Calculated properties

ScGaAl (space group Pnma) | r2SCAN meta-GGA (remark: metallic, and in good metals electrons carry most of the heat) | ratio of bulk to shear moduli (K/G): 1.60 | longitudinal speed of sound: 6.21 km/s | shear-wave speed c<sub>s</sub>: 3.63 km/s | Debye velocity: 4.02 km/s | Debye temp.: 457 K | glass limit of κ<sub>lat</sub>: 1.1 W/(m K)
Ni2PtSi (space group I4/mcm) | r2SCAN meta-GGA | L*: 82 | a* value: -1 | CIE b*: 6 | CIELAB chroma C*: 6
Mn2 Rh3 Sn1 (space group #65) | r2SCAN meta-GGA | density of electronic states at ε<sub>F</sub>: 0.20 per eV per atom
L21 Co<sub>2</sub>CrAl | r2SCAN meta-GGA | unscreened plasma energy of the conduction electrons: 2.84 eV | lowest bulk plasmon energy: 17.19 eV | solar absorptance of an opaque sample: 46 % | VLT (10 nm film): 15 % | average interband contribution to Im(ε) in the 800–2500 nm range: 29
LuSi–Si(100) interface | r²SCAN with HSE06 band edges | n-type Schottky barrier height: 0.263 eV | p-type Schottky barrier height: 0.856 eV
hexagonal boron nitride, Ni at the B position (NiB) | DD-RSH-CAM | zero-phonon line (ZPL) for electron capture at q = 0: 3.99 eV | reorganization energy for electron capture by the q = 0 defect: 0.52 eV | mean energy of the phonons coupled to electron capture by a center of charge 0: 125 meV | classical CC-diagram barrier to nonradiative electron trapping by a defect of charge 0: 5.79 eV | PL band maximum ħω_max for radiative capture of a CBM electron in charge state 0: 3.47 eV | photoluminescence linewidth at 300 K for recombination of a conduction-band electron with the defect in charge state 0: 0.60 eV
CoGaAs (space group F-43m), spin-orbit: if heavy | phonons alone in r²SCAN, at 300 K | resistivity due to electron-phonon scattering at 300 K: 26.88 μΩ-cm | electron MFP at 300 K (r²SCAN, incl. SOC correction if any): 4.1 nm
Al4 Ba2 In3 Zn1 (space group #115) | r2SCAN meta-GGA | mean Bader charge on barium atoms: 1.20 e | mean Bader charge on zinc atoms: -0.56 e | mean Bader charge on indium atoms: -1.06 e | mean Bader charge on aluminum atoms: 0.34 e
NiAs-type manganese telluride, (20-23)-oriented surface | r²SCAN+rVV10 | valence band maximum below the vacuum level: 4.79 eV [measured: MnTe (P63mc): surface ionisation energy 5 eV (film, UPS work function plus XPS valence-band maximum)]
Co1 Ru2 W1 (space group #166) | r2SCAN meta-GGA | computed band gap E<sub>g</sub>: 0.00 eV
Al1 Ga7 O12 (space group #2) | HSE06 hybrid DFT | computed band gap E<sub>g</sub>: 4.44 eV
HfZrN2 (space group P4/mmm) | r2SCAN meta-GGA | intraband plasma energy at the r2SCAN level: 9.06 eV | ρ(300 K) for 8 nm × 8 nm wire from r2SCAN: 21.2 μΩ-cm | phonon contribution to the resistivity at 77 K (Ziman formula, r2SCAN meta-GGA): 1.73 μΩ-cm | Drude relaxation time at 300 K (r2SCAN): 4.1 fs | phonon-limited (1/ρ)(dρ/dT) at T = 300 K from r2SCAN: 0.411 % per K | resistivity anisotropy ρ<sub>max</sub>/ρ<sub>min</sub> (r2SCAN): 1.00
TiWAs4 (space group Cm) | r2SCAN meta-GGA | occupation n_3d per Ti atom: 3.0 | centroid of the occupied Ti 3d PDOS (E<sub>F</sub> = 0): -2.08 eV | occupation n_5d per W atom: 5.1 | centroid of the occupied W 5d PDOS (E<sub>F</sub> = 0): -3.20 eV | occupation n_4s per As atom: 1.6 | centroid of the occupied As 4s PDOS (E<sub>F</sub> = 0): -11.28 eV
Cu2 O8 Pd3 (space group #12) | r2SCAN meta-GGA | E<sub>f</sub>: -0.52 eV atom⁻¹
Ag1 S2 Y1 (space group #156) | r2SCAN meta-GGA | strongest IR peak position: 192 cm⁻¹ | intensity of the strongest infrared line: 1126 km/mol | infrared intensity sum: 1620 km/mol | largest ω<sub>LO</sub> among the polar modes: 342 cm⁻¹
Au3 Ba3 Sn1 (space group #12) | r2SCAN meta-GGA | plasma frequency ω<sub>p</sub>: 2.09 eV | root mean square (RMS) electron velocity on the Fermi surface: 3.29 ×10⁵ m/s | bulk resistivity × electron mean free path: 39.6 ×10⁻¹⁶ Ω m² | lowest plasma frequency ω<sub>p</sub>: 1.31 eV | largest principal plasma frequency: 2.78 eV | ρλ product along the best axis: 22.9 ×10⁻¹⁶ Ω m²